Table 8. Ionization energy of some elements
Element	IE (eV)
lutetium	5.43
hafnium	6.83
tantalum	7.55
tungsten	7.86